DFT results

Q: What does r2SCAN meta-GGA give for BaLaGe2 in Cmcm?
A: The net spin moment is 0.00 μ_B/atom.

Task: estimate the r2SCAN meta-GGA result for Ti4WC5 in R-3m.
Answer: net spin moment 0.00 μ_B/atom

Task: estimate the HSE06 hybrid DFT result for K5Ag4TbCu4F32 in P4 (remark: 4f moments left out).
Answer: net spin moment 0.00 μ_B/atom

Q: What does r2SCAN meta-GGA give for SrScSn in P4/nmm?
A: The net spin moment is 0.33 μ_B/atom.

Q: What does r2SCAN meta-GGA give for TaFeCoGa in F-43m?
A: The net spin moment is 0.00 μ_B/atom.

Q: What does r2SCAN meta-GGA give for Cs2AcF6 in P-62m?
A: The net spin moment is 0.11 μ_B/atom.

Q: What does r2SCAN meta-GGA give for ordered Ga1.5Al0.5O3 in Ia-3?
A: The net spin moment is 0.00 μ_B/atom.

Task: estimate the r2SCAN+U+rVV10 result for MgCo(OH)2Cl2 in P3m1.
Answer: net spin moment 0.38 μ_B/atom

Q: What does r2SCAN meta-GGA give for CrCo6Al5 in Cmmm?
A: The net spin moment is 0.00 μ_B/atom.

Q: What does rev-vdW-DF2 give for VMoS2Te2 in R3m (constrained to the WMoS2Te2 lattice)?
A: The net spin moment is 0.12 μ_B/atom.

Q: What does r2SCAN meta-GGA give for YPON2 in Pnma?
A: The net spin moment is 0.00 μ_B/atom.

Q: What does r2SCAN+rVV10 give for CaGaF5 in C2/c?
A: The net spin moment is 0.00 μ_B/atom.

Q: What does HSE06 hybrid DFT give for ScInN2 in Pna21?
A: The net spin moment is 0.00 μ_B/atom.

Q: What does r2SCAN+rVV10 give for MoPd2 in Immm?
A: The net spin moment is 0.00 μ_B/atom.

Task: estimate the DFT-LDA result for TiWCu in P4/nmm.
Answer: net spin moment 0.00 μ_B/atom

Task: estimate the r2SCAN meta-GGA result for GdScGe in I4/mmm.
Answer: net spin moment 2.69 μ_B/atom
Experiment gives it a saturation moment per atom of 2.467 μB (magnetization at 70 kOe).

Task: estimate the DFT (PBEsol) result for Ni4Co2AuIn3 in Pm (+1.5% biaxial strain parallel to (001), zero out-of-plane strain).
Answer: net spin moment 0.42 μ_B/atom

Task: estimate the r2SCAN meta-GGA result for MnHfF8 in P42/mmc (remark: the magnetic order is undecided).
Answer: net spin moment 0.00 μ_B/atom

Q: What does r2SCAN meta-GGA give for ScZrCo2 in Fm-3m?
A: The net spin moment is 0.30 μ_B/atom.

Q: What does r2SCAN meta-GGA give for Cu2FeSn3S8 in R-3m?
A: The net spin moment is 0.00 μ_B/atom.

Q: What does r2SCAN+SOC give for Cs2CrClBr5 in I4mm (-2.4% isotropic strain within the (001) plane)?
A: The net spin moment is 0.24 μ_B/atom.

Q: What does r2SCAN+U+rVV10 give for arupite (Ni3(PO4)2·8H2O)?
A: The net spin moment is 0.00 μ_B/atom.

Task: estimate the r2SCAN meta-GGA result for V16OSe15 in Fmm2.
Answer: net spin moment 0.00 μ_B/atom

Task: estimate the HSE06 hybrid DFT result for Sb2O5 in Pccn.
Answer: net spin moment 0.00 μ_B/atom